Simulation summary

compound	space group	system	theory	remark	top zone-centre optical mode [cm^-1]	experimental value
rock-salt PbSe	Fm-3m	-	PBEsol	without LO-TO splitting	52	zone-centre TO phonon = 44 cm⁻¹ (300 K)
CaB2O4	C2	-	r2SCAN	without LO-TO splitting	1497	-
Sr2NCl	R-3m	-	PET-OMAD-S (machine-learned potential)	without LO-TO splitting	372	-
rock-salt RbH	Fm-3m	-	PET-OMAD-S (machine-learned potential)	without LO-TO splitting	405	-
cubic perovskite KTaO3	-	+1.5% biaxial strain in the (001) plane	PBEsol	without LO-TO splitting	535	unstrained KTaO3 (Pm-3m): highest zone-centre phonon = 543 cm⁻¹ (powder, 300 K, infrared reflectivity)
RbLaO2	R-3m	-	PBEsol	without LO-TO splitting	412	-
WP	I4_1md	-	PBEsol	without LO-TO splitting	449	-
PbCl2-type BaCl2	-	-	PBEsol	without LO-TO splitting	205	-
ordered LiBa0.5Sr0.5N	P-3m1	-	r²SCAN+rVV10	without LO-TO splitting	505	-
PtAu	R-3m	-	PBE	without LO-TO splitting	165	-
α-HgS	-	-	r²SCAN+rVV10	without LO-TO splitting	339	highest zone-centre phonon = 342 cm⁻¹ (Raman and infrared spectroscopy)
TaNb2	Fd-3m	-	PET-MAD-S 1.6 (machine-learned potential)	without LO-TO splitting	353	-
NbP3O10	P2_1	-	r2SCAN	without LO-TO splitting	1357	-
InB3P4	I-42m	-	PET-OMAD-S (machine-learned potential)	without LO-TO splitting	731	-
HfCl2	Fm-3m	-	PBEsol	without LO-TO splitting	264	-
NaNCO	R3m	-	PET-OMAD-S (machine-learned potential)	without LO-TO splitting	2236	-
ordered Ta0.5Nb0.5N	P-6m2	-	PET-OMat-S (machine-learned potential)	without LO-TO splitting	624	-
Ba(SCN)2	Pnnm	-	PBEsol	without LO-TO splitting	2101	-
NaN3	R-3m	+1.6% biaxial strain in the (0001) plane	PBEsol	without LO-TO splitting	2240	-
RbNbO2	P6_3/mmc	-	HSE06	without LO-TO splitting	669	-
white tin (Sn)	-	+1.6% biaxial strain in the (001) plane	WC	without LO-TO splitting	116	unstrained Sn (β-Sn, I41/amd): highest zone-centre phonon = 132.5 cm⁻¹ (Γ5 mode, neutron scattering)
LiBF4	I4_1/a	-	r2SCAN	without LO-TO splitting	1135	-
AgAl3	Pm-3m	-	PBEsol	without LO-TO splitting	287	-
HfTiC	R3m	-	PBEsol	without LO-TO splitting	616	-
TiNiSi	F-43m	at 15 GPa	PBEsol	without LO-TO splitting	389	-
CaCN2	R-3m	-	PET-OMAD-S (machine-learned potential)	without LO-TO splitting	2044	highest zone-centre phonon = 2031 cm⁻¹ (powder, IR absorption)
MgCuSn	F-43m	-	PET-OMAD-S (machine-learned potential)	without LO-TO splitting	229	-
CaF2-type NiSi2	-	+3% shear strain between [001] and [110]	PET-OMAD-S (machine-learned potential)	without LO-TO splitting	329	-
NbAs	I4_1md	at 5 GPa	PET-OMAD-S (machine-learned potential)	without LO-TO splitting	289	NbAs (body-centred tetragonal, non-centrosymmetric (C4v), I41md) at ambient pressure: highest zone-centre phonon = 275 cm⁻¹ (single crystal, 300 K, Raman spectroscopy)
PtGa2Se4	I4/m	-	r²SCAN+rVV10	without LO-TO splitting	291	-
Li2SiO3	Cmc2_1	-	PBEsol	without LO-TO splitting	1013	-
YAg2In	Fm-3m	-	PBEsol	without LO-TO splitting	164	-